BiBa4SbO [Cmcm, orthorhombic] by r2SCAN+rVV10 shifted to the HSE06 gap → calculated absorption edge offset above Eg 0.03 eV, optical absorption edge at 10 μm⁻¹ (direct transitions only) 2.00 eV, linear absorption coefficient (direct transitions, 589 nm) 13 per μm, ideal PCE at 0.5 μm absorber thickness (direct transitions only) 31.4 %
Co3ScB2 [P6/mmm, hexagonal], +3% strain applied along the [11-20] axis by LDA → V/N 9.8 Å³/atom; vs experiment: unstrained Co3ScB2 (P6/mmm): volume = 10.27 Å³/atom (diffraction)